Simulation summary

1. Ti2Mo3 in R-3m: optB88-vdW density of states within about 0.2 eV of the Fermi level 0.953 states/eV per atom
2. trigonal Si₃CGe₂ in P3m1, No. 156, (0001) plane strained biaxially by -4.5%: GGA-PBE density of states within about 0.2 eV of the Fermi level 0.248 states/eV per atom
3. NiCu4 in R-3m, (10-11) surface, 4.3 Å film: GGA-PBE density of states within about 0.2 eV of the Fermi level 0.593 states/eV per atom
4. cubic Li-Pt-Ga compound Li₂PtGa in F4̄3m, No. 216: r²SCAN density of states within about 0.2 eV of the Fermi level 0.324 states/eV per atom, mean Fermi velocity 9.103 10⁵ m/s
5. cubic V₃Si: GGA-PBEsol density of states within about 0.2 eV of the Fermi level 1.511 states/eV per atom, shear modulus (Hill average) 41.21 GPa, elastic constant C12 187.6 GPa, elastic constant C44 49.37 GPa, Poisson's ratio (Hill average) 0.407, longitudinal speed of sound in a polycrystal 6.644 km/s [measured: C12 151 GPa (single crystal, 77 K, ultrasonic), C44 80.99 GPa (A15, single crystal, 298 K), Poisson's ratio 0.298, longitudinal speed of sound 7.116 km/s (ultrasonic)]
6. B2 IrAl in Pm-3m: GGA-PBE (remark: doubtful) density of states within about 0.2 eV of the Fermi level 0.288 states/eV per atom, mean Fermi velocity 4.367 10⁵ m/s
7. epsilon-Ti₂N, (001) plane strained biaxially by +3.6%: GGA-PBEsol density of states within about 0.2 eV of the Fermi level 0.498 states/eV per atom, Drude plasma energy (mean over directions) 3.582 eV, Drude plasma energy (in the basal plane) 2.879 eV, Drude plasma energy (along c) 4.682 eV, resistivity times mean free path, ρλ (mean over directions) 13.60 10⁻¹⁶ Ω m², resistivity times mean free path, ρλ (in the basal plane) 20.73 10⁻¹⁶ Ω m²
8. CsCl-type MgAg: r²SCAN density of states within about 0.2 eV of the Fermi level 0.265 states/eV per atom, mean Fermi velocity 13.23 10⁵ m/s
9. orthorhombic Nb-Pd compound NbPd₂ in Immm, No. 71: optB88-vdW density of states within about 0.2 eV of the Fermi level 0.630 states/eV per atom, mean Fermi velocity 5.421 10⁵ m/s
10. hexagonal lithium gallium germanide (LiGaGe) in P6₃mc, No. 186: r²SCAN density of states within about 0.2 eV of the Fermi level 0.026 states/eV per atom
11. beta-CoAl, uniaxial [001] strain of +2%, laterally clamped: optB88-vdW density of states within about 0.2 eV of the Fermi level 0.436 states/eV per atom, energy relative to the unstrained cell 4.128 meV/atom, uniaxial stress, positive in tension 5.314 GPa
12. trigonal Nb-Ta compound NbTa₂ in P3̄m1, No. 164, keeping the NbMo₂ lattice: GGA-PBE density of states within about 0.2 eV of the Fermi level 1.165 states/eV per atom, mean Fermi velocity 4.363 10⁵ m/s